[HSE06] Cs2SnI4Br2 (space group I4/mmm): calculated smallest direct band-gap energy Eg,dir = 0.99 eV; vs experimental value: Cs2SnI4Br2 (alloy, Fm-3m): optical gap = 1.4 eV (film, UV-vis-NIR absorption edge)
[r2SCAN+rVV10] CuAg3Br4 (space group Pm-3m) (remark: doubtful: it includes the strain energy of another functional's geometry): formation energy referenced to the Fm-3m phases of AgBr and CuBr = 31.65 meV per atom
[r2SCAN+rVV10] CsAuSe (cesium gold selenide) (space group Cmcm, No. 63): calculated density = 6.49 g/cm3, energy relative to competing phases = -35 meV per atom, cohesive energy = 3.29 eV/atom
[r2SCAN] Ti₃Fe₄Si (titanium iron silicide) (space group P4/mmm, No. 123): calculated density = 6.84 g/cm3, energy relative to competing phases = 83 meV per atom, cohesive energy = 5.01 eV/atom, N(EF) = 0.05 per eV per atom
[LDA] 2H-SnS₂ (space group P-3m1, No. 164): calculated bandgap energy = 1.0 eV; vs experimental value: band gap = 2.22 eV (hexagonal, 300 K)
[PBE] VMoSi (vanadium molybdenum silicide) (space group F-43m, No. 216): magnetic moment = 0.4 μ_B/atom
[at 0 K, r2SCAN] LaNbO4 (space group P21): max. clamped EO coefficient rij = 14.98 pm/V, n³r^S in the optimum orientation = 169.3 pm/V, maximum clamped n³r/ε (ε along the applied field) = 3.96 pm/V
[VASP (PBEsol) with Borisov's relation] Cu(0.12% In) alloy with 150 nm grains separated by Σ5(100) twist boundaries: host diffusion activation energy QGB in the covered boundary = 1.12 eV, intragranular solute content Xg = 0.073 at%, energy change on segregation = -0.681 eV, log10 TTF (hours) = 4.70
[PBE] BaSiH₆ (space group C2/c, No. 15): cell volume per atom = 11 Å^3/atom
[PBEsol] Hf₂MoTiN₄ (hafnium molybdenum titanium nitride) (space group I4/mmm, No. 139): B0 = 300 GPa
[PBEsol] Al, -2% axial strain in the [001] direction: N(E) within ~0.2 eV of EF = 0.403 states/eV per atom, mean carrier speed at the Fermi energy = 14.33 10⁵ m/s, ħω_p (directional average) = 12.42 eV, Drude ħω_p (ab-plane component) = 12.49 eV, intraband plasma energy for polarisation parallel to the c axis = 12.27 eV, ρ0λ averaged over transport directions = 5.072 10⁻¹⁶ Ω m²; vs experimental value: unstrained Al (Fm-3m): plasma energy = 12.5 eV (by fitting optical data), plasma energy = 14.9 eV, plasma energy = 14.98 eV, product of resistivity and mean free path = 7.6 10⁻¹⁶ Ω m² (single crystal, by Fuchs' model, residual resistivity against thickness)
[r2SCAN] Hf₃Ge₂ (hafnium germanide) (space group P4/mbm, No. 127): B0 = 143 GPa
[PET-MAD, harmonic (on a structure that the potential relaxed and DFT didn't)] intermetallic CaAu₂Hg₃ (space group P6/mmm, No. 191), element: Ca: frequency of the softest zone-centre optic mode with a machine-learning interatomic potential (negative when imaginary) = -50 1/cm, highest Γ-point phonon frequency without LO-TO splitting (machine-learning potential) = 161 1/cm, lowest cell-doubling zone-boundary phonon frequency (MLIP, imaginary modes shown as negative) = -50 1/cm, most negative phonon frequency (MLIP, 0 if no imaginary modes) = -50 1/cm, maximum phonon frequency (machine-learning potential) = 172 1/cm
[r2SCAN] bcc K: electrical resistivity at 300 K = 3 μΩ cm; vs experimental value: resistivity = 7.19 μΩ cm (293 K)
[PBEsol] alpha-BeSO₄: elastic tensor component C33 = 92.87 GPa, elastic tensor component C44 = 34.03 GPa, Hill-averaged Poisson ratio = 0.116, isotropic aggregate VP = 5.571 km/s, polycrystalline transverse sound velocity = 3.671 km/s, Debye temperature ΘD from the average sound velocity = 525.0 K
[PBE+D3(BJ)] TaYSe₃S₃ (space group Pm, No. 6): formation energy from the elements = -1.0 eV/atom
[Boltzmann equation in PET-MAD, on a structure that the potential relaxed and DFT didn't] Be₂CuBS₄ (space group I-42m, No. 121), temperature: 300: average lattice thermal conductivity at 300 K from the Boltzmann transport equation with a machine-learned potential = 16.34 W/(m·K), lattice contribution to the thermal conductivity at 300 K, maximum over all directions (Boltzmann transport, machine-learnt potential) = 17.26 W/(m·K), MLIP-BTE phonon thermal conductivity at 300 K, minimised over all directions = 14.5 W/(m·K), ratio of maximum to minimum directional lattice thermal conductivity at 300 K from the Boltzmann transport equation with a machine learning interatomic potential = 1.19, κL,avg (300 K, isotopically pure, BTE, MLIP) = 16.66 W/(m·K), average fractional linewidth Γ/ω at T = 300 K from the phonon BTE with an ML potential = 0.9 %
[PBE+D4] AuBiBr₄ (gold bismuth bromide) (space group Cmmm, No. 65): calculated min. direct gap = 0.523 eV
[r2SCAN+rVV10] PdCl₂ (palladium chloride) (space group C2/m, No. 12): wavenumber of the strongest IR band = 326 1/cm, IIR of the most intense line = 191 km/mol per formula unit, total IR intensity per unit volume = 3.29 km/mol per Å³, fraction of the total IR intensity in the strongest line = 85 %, highest Γ-point phonon frequency without LO–TO splitting = 326 1/cm
[PBEsol] CaCN2 (space group R-3m): hole eff. mass (directional harmonic avg.) = 0.821 m_0
[PBE+D3(BJ)] 1T-TaSe₂, Ta-site Al, 25% Al-doped, under -3% (0001) epitaxial strain: lattice constant a = 3.337 angstrom, c-axis lattice parameter = 6.270 angstrom, mean dopant-site bond length (CN = 6) = 2.513 angstrom, change in average atomic volume = 0.347 %
[HSE06] BiCaO₂Br (space group P2₁/m, No. 11) (remark: without LO-TO splitting): highest Γ-point phonon frequency = 581 1/cm
[r2SCAN+rVV10] Te₂S₇ (space group C2, No. 5): formation energy from the elements = 0.0 eV/atom
[r2SCAN] ScAlCO (space group R-3m): B0 = 185 GPa